SiC7 (P-43m) by GGA-PBEsol => mean linear thermal expansion coefficient at 300 K 1.796 10⁻⁶/K, mean Grüneisen parameter at 300 K 0.831, heat capacity at constant pressure at 300 K 74.448 J/(mol K), entropy at 298.15 K 34.648 J/(mol K)
altaite (lead(II) telluride) (PbTe) by LDA => mean linear thermal expansion coefficient at 300 K 16.29 10⁻⁶/K, mean Grüneisen parameter at 300 K 1.909, heat capacity at constant pressure at 300 K 50.70 J/(mol K), entropy at 298.15 K 106.48 J/(mol K) [expt.: linear thermal expansion coefficient 19.8 10⁻⁶/K (300 K), Grüneisen parameter 2.03 (rocksalt, temperature-independent value, diffraction), heat capacity 50.5 J/(mol K) (298 K), standard entropy 110 J/(mol K) (298.15 K, evaluated compilation)]
InNaSe₂ (C2/m) by PET-OMAD-S (machine-learned potential) => mean linear thermal expansion coefficient at 300 K 20.00 10⁻⁶/K, mean Grüneisen parameter at 300 K 1.391, heat capacity at constant pressure at 300 K 99.12 J/(mol K), entropy at 298.15 K 163.12 J/(mol K)
cubic antiperovskite Ca₃NBi by GGA-PBEsol => mean linear thermal expansion coefficient at 300 K 13.18 10⁻⁶/K, mean Grüneisen parameter at 300 K 1.406, heat capacity at constant pressure at 300 K 116.05 J/(mol K), entropy at 298.15 K 158.50 J/(mol K)
Pt (Fm-3m) by GGA-PBEsol => mean linear thermal expansion coefficient at 300 K 8.148 10⁻⁶/K, mean Grüneisen parameter at 300 K 2.553, heat capacity at constant pressure at 300 K 25.75 J/(mol K), entropy at 298.15 K 40.44 J/(mol K) [expt.: linear thermal expansion coefficient 8.9 10⁻⁶/K (fcc, 293 to 313 K), Grüneisen parameter 2.54 (fcc), heat capacity 25.3 J/(mol K), standard entropy 41.6 J/(mol K) (298.15 K, evaluated compilation)]
PtIr (P4/mmm) by GGA-PBEsol => mean linear thermal expansion coefficient at 300 K 7.143 10⁻⁶/K, mean Grüneisen parameter at 300 K 2.531, heat capacity at constant pressure at 300 K 50.78 J/(mol K), entropy at 298.15 K 75.90 J/(mol K)
rock-salt potassium bromide (KBr) (Fm3̄m) by GGA-PBEsol => mean linear thermal expansion coefficient at 300 K 38.62 10⁻⁶/K, mean Grüneisen parameter at 300 K 1.591, heat capacity at constant pressure at 300 K 51.74 J/(mol K), entropy at 298.15 K 95.62 J/(mol K) [expt.: linear thermal expansion coefficient 40 10⁻⁶/K (from volume expansion, one third of beta), Grüneisen parameter 1.46 (NaCl structure, 298 K, thermal expansion data), heat capacity 52.3 J/(mol K) (300 K), standard entropy 95.9 J/(mol K) (cubic, 298 K)]
Mg₄NaK₃Sb₄ (I4mm) by PET-OMAD-S (machine-learned potential) => mean linear thermal expansion coefficient at 300 K 23.92 10⁻⁶/K, mean Grüneisen parameter at 300 K 1.273, heat capacity at constant pressure at 300 K 295.1 J/(mol K), entropy at 298.15 K 476.5 J/(mol K)